Calculated properties

ScNi₄Ga₂ (#69) by DFT-r2SCAN → resistivity–mean free path product along the worst axis 13.1 ×10⁻¹⁶ Ω m²
InGa₅BN₇ (#160) by DFT-r2SCAN → me* 0.18 mₑ
Y5Bi4S (I4/m) by r2SCAN+rVV10 → volume per atom 29 Å³ per atom
La₆As₃P (#8), +1% uniaxial deformation along [100] by HISS → density of states within about 0.2 eV of the Fermi energy 0.425 states/eV per atom, energy difference ΔE with respect to the unstrained lattice 0.613 meV/atom, σ (uniaxial, tension positive) 0.578 GPa
manganese(IV) oxide (#186) by DFT-HSE06 → largest absolute integrated magnetization in any Mn atomic sphere 2.70 Bohr magnetons; vs experiment: MnO2 (rutile, P42/mnm): ordered moment = 2.34 μB (for Mn, neutron scattering)
In2Se2S (I41md) by r2SCAN and r2SCAN+rVV10 (remark: signs depend on the cell's orientation) → linear electrooptic coefficient r33 (electronic only) -1.85 pm/V, linear electrooptic coefficient r13 (electronic only) 0.74 pm/V, linear electrooptic coefficient r51 (electronic only) 0.77 pm/V
NdOCl (P4/nmm), Se on Cl's site by DFT-HSE06 (remark: 4f levels left out) → (0/−) CTL above the VBM 1.95 eV, (0/−) CTL below the CBM 4.11 eV
K2Pt(NO2)4Cl2 (P21/c) by DFT-r2SCAN → mh at 13° to [001] 1.9 mₑ, hole effective mass along the b axis 4.8 mₑ, hole effective mass at 13° from the normal to the bc plane 10 mₑ
ScZrFe₂Ge₂C (#8) by DFT-r2SCAN → scandium 3d occupation number per atom 1.9, occupied Sc 3d band center relative to the Fermi level -2.46 eV, zirconium 4d occupation number per atom 3.1, occupied Zr 4d band center relative to the Fermi level -2.87 eV, iron 3d occupation number per atom 6.7, occupied Fe 3d band center relative to the Fermi level -3.05 eV
TlC₃ON₃ (#15) by DFT-r2SCAN → average net Bader charge per Tl atom 0.83 e, average net Bader charge per C atom 0.87 e, average net Bader charge per O atom -0.59 e, average net Bader charge per N atom -0.95 e
La₂Pt₈B (#38) by DFT-r2SCAN → DOS at EF with SOC 0.34 per eV per atom, E_coh with spin-orbit coupling 5.88 eV atom⁻¹
Hf₃SiO₈ (#121), silicon interstitial, in the growth environment that most promotes this defect by r2SCAN with HSE06 band edges → formation energy at the VBM for charge state -2 16.23 eV, formation energy at the VBM for charge state -3 22.32 eV, formation energy at the VBM for charge state -4 28.87 eV
YMg₄Pd (#51) by DFT-r2SCAN → plasma frequency ωp 3.86 eV, vF,rms 4.93 ×10⁵ m/s, ρλ 17.4 ×10⁻¹⁶ Ω m², smallest principal plasma frequency 2.86 eV, maximum Drude plasma frequency 4.50 eV, figure of merit ρλ along the optimal transport axis 13.4 ×10⁻¹⁶ Ω m²
Hf₄Fe₃Ni (#47) by r2SCAN with spin–orbit coupling → orbital contribution to the Ni magnetic moment with spins oriented along the c axis 0.043 Bohr magnetons, Ni orbital moment for magnetization along the b axis 0.039 Bohr magnetons
GeSeS (I212121) by DFT-HSE06 → calculated energy gap 2.9 eV
BiCrSe₃ (#11) by r2SCAN+rVV10 → volume per atom 25 Å³ per atom